Computed values

Crystal  Symmetry  Theory  Result  measured
MgCdSe2  R3m, No. 160  r²SCAN  refractive indices for light polarised (across c) 2.288; refractive indices for light polarised (along c) 2.271  -
PdP2S6  C2  r2SCAN and r2SCAN+rVV10  refractive indices for light polarised (at θ = 1° from z and φ = 0° from x) 2.479; refractive indices for light polarised (at θ = 89° from z and φ = 180° from x) 3.639; refractive indices for light polarised (along b) 3.667  -
MgTa2O6  P321, No. 150  r²SCAN  refractive indices for light polarised (across c) 2.147; refractive indices for light polarised (along c) 2.272  MgTa2O6 (P42/mnm): refractive index 2.07 (in the basal plane, direct focusing in a polarizing microscope), refractive index 2.18 (along c, direct focusing in a polarizing microscope)
SnP2Se3S3  R3, No. 146  r²SCAN  refractive indices for light polarised (across c) 2.915; refractive indices for light polarised (along c) 2.286  -
wurtz-kesterite Cu2ZnSiS4  -  r²SCAN  refractive indices for light polarised (along b) 2.578; refractive indices for light polarised (at θ = 3° from z and φ = 0° from x) 2.582; refractive indices for light polarised (at θ = 87° from z and φ = 180° from x) 2.630  -
La3Y5O12  P1, No. 1  r²SCAN  refractive indices for light polarised (at θ = 88° from z and φ = 60° from x) 1.965; refractive indices for light polarised (at θ = 67° from z and φ = −31° from x) 1.968; refractive indices for light polarised (at θ = 23° from z and φ = 154° from x) 1.969  -
CuAu-ordered Ga2AsP  P-4m2, No. 115  r²SCAN  refractive indices for light polarised (across c) 3.210; refractive indices for light polarised (along c) 3.214  -
BiNbO4  Cmc21, No. 36  r²SCAN  refractive indices for light polarised (along a) 2.519; refractive indices for light polarised (along b) 2.366; refractive indices for light polarised (along c) 2.402  -